Computed values

Crystal & Symmetry & Case & Method & Result & expt. \\
\hline
CsTlInNbTe4 & I222 & - & AM05 & effective mass of electrons 0.84 m0 & - \\
LaYPd4In2 & P-6m2 & - & DFT (r2SCAN) & theoretical energy gap 0.00 eV & - \\
SrCaNI & P-3m1 & - & DFT (r2SCAN) & lowest zone-centre optic mode frequency (negative when imaginary) 49.63 cm^-1; Tr(κL)/3 at 300 K 3.001 W/m-K; basal-plane (⊥ c) lattice thermal conductivity at T = 300 K 3.641 W/m-K; κL along the c axis at 300 K 1.721 W/m-K; κl,avg (300 K, no isotope scattering) 3.006 W/m-K & - \\
La4Ni2Zn3 & P2/m & (001) surface, ending in half a plane of Zn over Zn and, on the other side, ending in half a plane of Zn over La & DFT (r2SCAN) & surface energy averaged over both terminations 0.96 J/m²; average isotropic surface stress (positive = tensile) 0.1 N/m & - \\
Ca2Cu4SnAs3 & P-4m2 & Sn-119 Mossbauer data & DFT (r2SCAN) & tin isomer shift referenced to SnO2 or CaSnO3 2.16 mm/s; ΔEQ(Sn) 2.03 mm/s; tin electric field gradient (Vzz) -24.4 ×10²¹ V/m²; EFG asymmetry parameter η at the Sn site 0.00 & - \\
schafarzikite-type zinc antimonite & - & N(O) center, Wyckoff site 8g, x = 0.18, y = 0.68, z = 0.25, growth conditions minimizing the defect's E_form & r2SCAN with HSE06 band edges & defect formation energy at the valence band maximum (q = +3) 1.43 eV; defect formation energy at the valence band maximum (q = +2) 1.76 eV; defect formation energy at the valence band maximum (q = 0) 2.95 eV; defect formation energy at the valence band maximum (q = -1) 4.22 eV & - \\
B-type dysprosia & - & - & DFT (r2SCAN) & V/N 13.7 Å^3/atom & Dy2O3 (Ia-3): volume 15.01 Å³/atom (diffraction) \\
Sr2CuRhO6 & I4/m & - & DFT (r2SCAN) & Js 0.39 T; DOS spin polarization at EF -100 % & - \\
A15 Ta3Au & Pm-3n & -0.5% biaxial strain in the (001) plane & EAM (force field) & lowest zone-centre optic mode frequency (negative when imaginary) 63.89 cm^-1 & - \\
ordered In0.5Ga0.25Al0.25P0.75Sb0.25 & Cm & - & DFT-PBEsol & E_f -0.22 eV atom⁻¹ & - \\
InGa5Te3Se3 & Cm & ε_biax = +0.5% in the (001) plane & rev-vdW-DF2 & harmonic mean of the directional hole effective masses 0.285 m0 & - \\
K2CdO2 & Pbcn & - & DFT (r2SCAN) & mean Bader atomic volume of potassium 20.1 Å^3; mean Bader atomic volume of cadmium 19.2 Å^3; mean Bader atomic volume of oxygen 18.0 Å^3 & - \\
ZrAuGa & P-6m2 & - & DFT (r2SCAN) & phonon energy at which the cumulative resistivity at 77 K reaches 50% of its total 12 meV & - \\
ZnGa3ON3 & P1 & H(i) center & r2SCAN with HSE06 band edges & (+1/0) thermodynamic transition level below the conduction band edge 0.03 eV & - \\
Tl2ZnNiF6 & P4/mmm & - & r2SCAN+U shifted to the HSE06 gap & optical absorption edge at 1 μm⁻¹ (direct transitions only) 4.72 eV; theoretical blueshift of the absorption onset from the bandgap 0.22 eV; optical absorption edge at 10 μm⁻¹ (direct transitions only) 5.80 eV; coefficient of direct absorption for 589 nm light 0.00 per μm; ideal solar cell efficiency for a 0.5 μm thick absorber with direct absorption only 0.0 % & - \\
α-quartz germania & - & N(O)-Hf(Ge) pair & DFT (r2SCAN) & (+1/0) thermodynamic transition level above the valence band edge 1.29 eV; (0/-1) thermodynamic transition level above the valence band edge 2.72 eV & - \\